Computed values

* rhombohedral perovskite BiAlO$_{3}$: r2SCAN with spin-orbit coupling band gap with spin-orbit coupling in r2SCAN 3.02 eV
* rock-salt YS: PBE elastic constant C44 22.70 GPa, Poisson's ratio (Hill average) 0.300, longitudinal speed of sound in a polycrystal 5.712 km/s, transverse speed of sound in a polycrystal 3.051 km/s, elastic Debye temperature 367.9 K; vs lab value: C44 30 GPa, Poisson's ratio 0.284 (single crystal, isotropic average of ultrasonic single-crystal elastic constants), longitudinal speed of sound 5.79 km/s (from the elastic constants, on a single crystal), transverse speed of sound 3.18 km/s (from the elastic constants, on a single crystal), Debye temperature 370 K (from elastic constants, calculated from measured sound velocities, sound velocity)
* HfRhCoAl (P4mm): MACE-MPA-0 (machine-learned potential) (remark: without LO-TO splitting) top optical phonon 300 cm-1
* orthorhombic AsCl$_{2}$F (#19): r2SCAN+rVV10 energy of formation -1.34 eV/atom